Calculated properties

r2SCAN gives LaYMgZn (P4mm, no. 99) an elastic constant (C11) of 63.6 GPa, an elastic constant (C12) of 35.9 GPa, an elastic constant (C13) of 37.0 GPa, an elastic constant (C33) of 54.1 GPa, an elastic constant (C44) of 34.5 GPa and an elastic constant (C66) of 37.9 GPa. r2SCAN+U+rVV10 shifted to the HSE06 gap gives CrH₂Cl₆ (C2/c, no. 15) a refractive index at 589 nm (at 13° from a) of 0.73, a refractive index at 589 nm (along b) of 2.08 and a refractive index at 589 nm (at 20° from c) of 2.10. r2SCAN+rVV10 with HSE06 band edges predicts that P6₃mc cadmium sulfide (11-20) with a R-3m RbHoS₂(10-14) overlayer, coincidence cell 4 (remark: 4f levels left out) has a valence offset (film less substrate) of 0.526 eV and a conduction offset (film less substrate) of 1.49 eV. r2SCAN gives SrNiRh₂Ga₄ (R-3m, no. 166) a permittivity at 633 nm (ε1) of -7.4 and a permittivity at 633 nm (ε2) of 13. r2SCAN with HSE06 band edges predicts that Se vacancy in CdBe2Se3 (Fdd2) (site 16b at 0.0 0.26 0.14, in the growth that favours it most) (remark: further charges may be stable) has a formation energy with Fermi level at valence band top (charge +2) of -0.61 eV, a formation energy with Fermi level at valence band top (charge +1) of 0.86 eV, a formation energy with Fermi level at valence band top (charge 0) of 2.02 eV, a formation energy with Fermi level at valence band top (charge -1) of 4.74 eV and a formation energy with Fermi level at valence band top (charge -2) of 7.92 eV. r2SCAN predicts that SmOsSi3 (I4mm) has an interband ε2 (0.5 eV) of 9.9, an interband ε2 (0.75 eV) of 14, an interband ε2 (1 eV) of 32, an interband ε2 (1.25 eV) of 30, an interband ε2 (1.5 eV) of 24 and an interband ε2 (2 eV) of 24. r2SCAN predicts that Ba₂Pd₃Zn₅ (Ibam, no. 72) has a unscreened plasma energy of free electrons of 3.77 eV, a least unscreened plasma energy over polarisations of 3.48 eV, a lowest plasmon of 9.99 eV, a plasmonic quality −ε1/ε2 at 633 nm of 0.69, a sunlight absorbed by an opaque piece of 34 % and a daylight through a 10 nm film of 32 %. r2SCAN gives Mg2Cu3Si (P63/mmc) a magnetic moment of 0.0 μB/atom. r2SCAN+U gives BaSr₂Mn₂Si₄O₁₄ (C2, no. 5) a rms displacement along one axis at 0 K (Ba) of 0.037 Å, a rms displacement along one axis at 0 K (Sr) of 0.039 Å, a rms displacement along one axis at 0 K (Mn) of 0.039 Å, a rms displacement along one axis at 0 K (Si) of 0.041 Å and a rms displacement along one axis at 0 K (O) of 0.057 Å. r2SCAN gives Sc₃RuC₃ (Cmcm, no. 63) a magnetisation of 0.041 T and a spin polarisation at Fermi level of 3 %. r2SCAN predicts that MnTa₂Te₄ (C2/m, no. 12) has a plasma frequency of 1.46 eV, a rms Fermi velocity of 2.59 ×10⁵ m/s, a resistivity times mean free path of 64.5 ×10⁻¹⁶ Ω m², a lowest plasma frequency of 1.05 eV, a highest plasma frequency of 1.74 eV and a resistivity times mean free path along best axis of 47.0 ×10⁻¹⁶ Ω m². r2SCAN gives RhPd₂AuIn₄ (R-3m, no. 166) a reflectance (450 nm) of 47 %, a reflectance (550 nm) of 49 %, a reflectance (633 nm) of 57 % and a reflectance (650 nm) of 59 %. r2SCAN predicts that La₃MgZn₈ (R3m, no. 160) has an absorption of a small sphere in water (400 to 700 nm) of 13 μm²/μm³ and an absorption of a small sphere in water (700 to 1350 nm) of 3.1 μm²/μm³. r2SCAN predicts that PbCd₄Se₅ (I4/mmm, no. 139) has a formation energy of -0.6 eV/atom. LDA (VWN) predicts that SrMgZnGa₂ (I-4m2, no. 119) has a computed band gap of 0.0 eV. r2SCAN gives SrMg₅Au₃ (Cmcm, no. 63) a plasma frequency of 4.84 eV, a rms Fermi velocity of 7.11 ×10⁵ m/s, a resistivity times mean free path of 15.8 ×10⁻¹⁶ Ω m², a lowest plasma frequency of 3.63 eV, a highest plasma frequency of 5.54 eV and a resistivity times mean free path along best axis of 12.2 ×10⁻¹⁶ Ω m². HSE06 predicts that In₄SOTe₄ (Imm2, no. 44) (remark: doubtful) has a hole mass (harmonic mean over directions) of 0.290 m_e. r2SCAN shifted to the HSE06 gap gives Ca₃GaN₃ (R3m, no. 160) a computed onset above band gap of 0.32 eV, an onset of direct absorption at 10 per μm of 3.69 eV, a direct absorption at 589 nm of 0.00 per μm and an efficiency of an ideal solar cell 0.5 μm thick by direct absorption of 8.1 %. r2SCAN predicts that Ni₄Cu₃Sn (Pmma, no. 51) has a states at the Fermi level per eV per atom of its element (Ni 3d) of 0.62, a states at the Fermi level per eV per atom of its element (Cu 3d) of 0.16, a states at the Fermi level per eV per atom of its element (Sn 5s) of 0.072 and a states at the Fermi level per eV per atom of its element (Sn 5p) of 0.29. r2SCAN gives the (101) surface of YCuOTe (P4/nmm) (ending in Y over CuO) a filled surface states above valence top of 0.38 eV, an empty surface states below conduction bottom of 0.35 eV and a tensile surface stress averaged over directions of -0.1 N/m. HSE06 gives CsBe₂(BO₃)F₂ (R32, no. 155) a computed least direct gap of 7.84 eV and a computed band gap with spin-orbit coupling of 7.82 eV. In experiments on it, the optical gap is 8.23 eV (UV absorption edge). r2SCAN+rVV10 predicts that MnMoSe₄ (P-6m2, no. 187) (at 600 K) has a lattice thermal conductivity (a) of 20 W/(m K), a lattice thermal conductivity (b) of 20 W/(m K) and a lattice thermal conductivity (c) of 1.1 W/(m K). LDA gives Zr₄GaSi (I422, no. 97) (at 3 GPa) a density of states within about 0.2 eV of the Fermi level of 0.764 states/eV per atom. r2SCAN predicts that MnPt₇Si₂ (I4/mmm, no. 139) has an elastic constant (C11) of 314 GPa, an elastic constant (C12) of 199 GPa, an elastic constant (C13) of 168 GPa, an elastic constant (C33) of 314 GPa, an elastic constant (C44) of 69.5 GPa and an elastic constant (C66) of 130 GPa. r2SCAN+U and HSE06 gives FeTaO₄ (P2/c, no. 13) a static dielectric constant of 26. PET-OMAD-S (machine-learned potential) predicts that In₂Ga₂AsP₃ (C2, no. 5) has a volume of 23 Å³/atom. PBEsol+DMFT predicts that ZrPdHg₂ (P4/mmm, no. 123) has a largest lasting moment of a d shell in the paramagnet of 0.018 μB, a largest instantaneous moment of a d shell of 0.703 μB and a mass enhancement of the quasiparticles of 1.006. SevenNet-l3i5 (machine-learned potential) predicts that MgBePb₂As₄ (I-4, no. 82) has a lowest optical phonon at the zone centre (negative if imaginary) of 47.95 cm⁻¹. r2SCAN+rVV10 and r2SCAN predicts that ZnAl₂Te₄ (I-4, no. 82) has an electron Frohlich coupling of 0.414, an electron polaron binding of 13 meV, an electron polaron mass of 0.37 m_e, a hole Frohlich coupling of 0.551, a hole polaron binding of 17 meV and a hole polaron mass of 0.63 m_e. r2SCAN gives Au4InGa2 (R-3m) a formation energy of -0.1 eV/atom. Boltzmann equation in r2SCAN+U gives NaAg3Bi2Ni4V6O24 (C2/c) (temperature: 200) (remark: without scattering by spins) a mean lattice thermal conductivity at 200 K by the Boltzmann equation in r2SCAN+U of 1.16 W/(m K), a lattice thermal conductivity in its worst direction at 200 K by the Boltzmann equation in r2SCAN+U of 1.13 W/(m K) and a ratio of the best direction's lattice thermal conductivity to the worst's at 200 K by the Boltzmann equation in r2SCAN+U of 1.04. HSE06 predicts that a Sn_S center in chalcopyrite AgAlS₂ (12.5% Sn) has a computed widest gap near the Fermi level of 1.345 eV and a computed gap between filled and empty levels of 1.345 eV. In experiments on undoped AgAlS2 (I-42d), the band gap is 3.13 eV (single crystal, room-temperature gap).